Calculations on clinopyroxene MgGeO3 (C2/c, #15) with r2SCAN meta-GGA yield a theoretical E_gap of 3.4 eV. In experiments on MgGeO3 (Pbca), the optical gap is 5.68 eV (polycrystal, 295 K, diffuse reflectance).
Calculations on Mg3CdO4 (Pmn21) with HSE06 hybrid DFT yield a theoretical E_gap of 3.7 eV.
With r2SCAN shifted to the HSE06 gap, we obtain for orthorhombic PtAgCs2O4 (Amm2, #38) a theoretical onset energy in excess of the band gap Eg of 0.08 eV, a lowest photon energy with direct absorption coefficient α_dir ≥ 10 μm⁻¹ of 2.09 eV and a photovoltaic efficiency limit of a 0.5 μm film from direct optical transitions of 20.3 %.
Calculations on the point defect V_S in orthorhombic ZnMgS2 (Pmc21, #26) (position 2a, x/a = 0, y/b = 0.17, z/c = 0.39) with r2SCAN with HSE06 band edges yield a transition level ε(0/2+) measured from the VBM of 2.20 eV, a transition level ε(0/2+) measured down from the CBM of 1.68 eV, a transition level ε(-/0) measured from the VBM of 3.40 eV, a transition level ε(-/0) measured down from the CBM of 0.49 eV, a transition level ε(2-/-) measured from the VBM of 3.75 eV and a transition level ε(2-/-) measured down from the CBM of 0.14 eV.
Calculations on Ca2MnS3 (Pnma) with r2SCAN meta-GGA yield a mean-field critical temperature of 294 K and an asymptotic Curie temperature of -350 K.
Calculations on tetragonal ZnHgSe2 (I-42d, #122) with r2SCAN+rVV10 yield a volume per atom of 25 A^3/atom.
With r2SCAN+rVV10 with HSE06 band edges, we obtain for the point defect Br_S in r-BS (R-3m, #166) a number of unpaired electrons per defect of charge +1 of 0.00 and a number of unpaired electrons per defect of charge 0 of 1.
Calculations on orthorhombic SiGe3 (Imm2, #44) with r2SCAN+rVV10 yield a theoretical E_gap of 0.3 eV.
With r2SCAN meta-GGA, we obtain for CsBaRhF6 (F-43m) a closest Rh–F contact distance of 1.98 angstrom, a closest Ba–F contact distance of 2.99 angstrom and a closest Cs–F contact distance of 2.99 angstrom.
Calculations on Dy3BeCrS7 (P63) (at 300 K) with r2SCAN meta-GGA yield a phonon thermal conductivity in the a direction inside one 100 nm grain of 1.0 W/m·K, a lattice thermal conductivity κL of an individual 100 nm crystallite along the b axis of 1.0 W/m·K and an intragrain lattice thermal conductivity along c for a grain size of 100 nm of 2.3 W/m·K.
With r2SCAN meta-GGA, we obtain for the (01-12) surface of Ba3MgPtO6 (R-3c) (ending in O over Ba, from the bulk band edges) a surface EA of 1.1 eV.
With r2SCAN meta-GGA, we obtain for the point defect He_i in triclinic Ti5Zr4N10 (P-1, #2) (remark: in a cell of 19 atoms) a single-atom helium binding energy in the host of -0.84 eV and a change in cell volume induced by one extra helium atom of 1.6 Å^3.
Calculations on rhombohedral V2TiC2 (R-3m, #166) with r2SCAN meta-GGA yield an ω_max(Γ) without LO-TO splitting of 672 cm⁻¹, a wavenumber of the softest optical phonon of 158 cm⁻¹ and an RMS phonon frequency of 439 cm⁻¹.
Calculations on orthorhombic AgMgSb (Pnma, #62) with r2SCAN meta-GGA yield an unscreened Drude ħω_p of 1.83 eV, a smallest principal Drude plasma energy ħω_p of 1.51 eV, a lowest plasmon excitation energy of 13.48 eV, an interband absorption edge of 0.30 eV, a solar absorptivity of the opaque material of 53 % and a daylight transmittance of a 10 nm film of 15 %.
With HSE06 hybrid DFT, we obtain for monoclinic Mo2CaO7 (P21, #4) a high-frequency dielectric constant ε∞ of 2.68, an optical refractive index of 1.64, a birefringence magnitude of 0.083, a below-gap reflectance of 0.058 and an electronic polarizability αe of 15.8 Å³ per formula unit.
With PET-OMat-S (machine-learned potential), we obtain for rhombohedral In4NAs2P (R3m, #160) a lowest optical-branch frequency at the BZ center (negative for an imaginary mode) of 33.34 cm⁻¹.
With r2SCAN meta-GGA, we obtain for olivine-type Mg2SiS4 a high-frequency dielectric constant ε∞ of 4.61, a lattice contribution to the permittivity ε_latt of 4.42, an optical refractive index of 2.15, a birefringence magnitude of 0.095, a below-gap reflectance of 0.133 and an electronic polarizability αe of 18.3 Å³ per formula unit.
Calculations on P63mc ZnO(0001)A on R-3m NaScO2(0001) with r2SCAN+rVV10 with HSE06 band edges yield a valence band lineup (ZnO measured from NaScO2) of 0.82 eV and a conduction band lineup (ZnO measured from NaScO2) of -2.45 eV.
With r2SCAN meta-GGA, we obtain for orthorhombic W2ZrB4 (Immm, #71) a Zr-site Vzz of -1.44 ×10²¹ V/m², a zirconium electric field gradient (EFG) asymmetry parameter of 0.95, a magnitude of CQ(Zr) of 6.11 MHz, a position of the highest-frequency peak in the zirconium NQR spectrum of 1.63 MHz, a W-site Vzz of -12.2 ×10²¹ V/m² and a tungsten electric field gradient (EFG) asymmetry parameter of 0.75.
Calculations on orthorhombic AuAg3F8 (C222, #21) with r2SCAN meta-GGA yield a net magnetization of 0.0 Bohr magnetons per atom.
With r2SCAN+rVV10 shifted to the HSE06 gap, we obtain for monoclinic AgKCsSb (P21/m, #11) a theoretical onset energy in excess of the band gap Eg of 0.53 eV, a lowest photon energy with direct absorption coefficient α_dir ≥ 10 μm⁻¹ of 2.43 eV and a photovoltaic efficiency limit of a 0.5 μm film from direct optical transitions of 19.1 %.
With r2SCAN meta-GGA, we obtain for orthorhombic Al3Ba2Si (Pmm2, #25) a wavelength of the reflectance dip of 570 nm and a reflectance at the local minimum of the reflection spectrum of 38 %.
Calculations on rhombohedral Pr(HCO2)3 (R3m, #160) with r2SCAN meta-GGA yield a me* (DOS) of 2.1 m_0, an effective conduction band density of states (300 K) of 7.8e+19 per cm³, an energy difference between the first and second conduction bands of 0.00 eV, a mh* of 2.4 m_0, a hole density-of-states effective mass of 19 m_0 and an effective density of states for holes at T = 300 K of 2e+21 per cm³.
Calculations on tetragonal InRhY2 (P4/mmm, #123) with r2SCAN meta-GGA yield a volume per atom of 23 A^3/atom.
Calculations on the (110) surface plane of tetragonal Sc3Y2 (I4/mmm, #139) (9.5 Å thick layer) with HSE06 hybrid DFT yield a theoretical E_gap of 0.0 eV.
Calculations on a trigonal gallium phosphate (10-12)/trigonal silica(10-11) junction, fit 2 with r2SCAN+rVV10 with HSE06 band edges yield a valence band lineup (GaPO4 measured from SiO2) of -0.0241 eV and a conduction band lineup (GaPO4 measured from SiO2) of -1.17 eV.
Calculations on monoclinic AmI2 (P21/c, #14) with r2SCAN+rVV10 (remark: without LO-TO splitting) yield a highest phonon wavenumber at q = 0 (without LO–TO splitting) of 117 cm⁻¹.
With r2SCAN+rVV10, we obtain for tetragonal HgSrBr4 (I41/a, #88) a volume per atom of 32 A^3/atom.
With DFT (PBEsol), we obtain for monoclinic MgCu2SiSeSTe2 (Cm, #8) a volume per atom of 23 A^3/atom.
Calculations on monoclinic Sr6SSe3Te2 (C2/m, #12) with r2SCAN meta-GGA yield a lowest optical-branch frequency at the BZ center (negative for an imaginary mode) of 51.34 cm⁻¹, an average lattice thermal conductivity at 300 K of 3.973 W/m·K and an isotropic average of the lattice thermal conductivity tensor at 300 K in the absence of isotopic disorder of 4.029 W/m·K.
Calculations on monoclinic V2SeS3 (C2/m, #12) with r2SCAN+rVV10 yield a layer exfoliation energy of 20.7 meV/Å², an exfoliation energy of 65 meV/atom, an exfoliation energy from a more stable stacking of 23.4 meV/Å², a density of states D(EF) of the free-standing layer of 0.14 per eV per atom and an energy overlap between the valence and conduction bands of a single layer of 0.25 eV.
With r2SCAN+rVV10, we obtain for triclinic C19H14N2 (P-1, #2) an E_hull of 187 meV/atom, a crystal binding energy relative to isolated atoms of 5.36 eV per atom and a density of 1.35 g/cc.